The element arsenic (As) has a first electron affinity of 78 kJ/mol. Lithium (Li) has a first electron affinity of 60 kJ/mol. For gallium (Ga), the first electron affinity is 29 kJ/mol. Tables give the first electron affinity of oxygen (O) as 141 kJ/mol.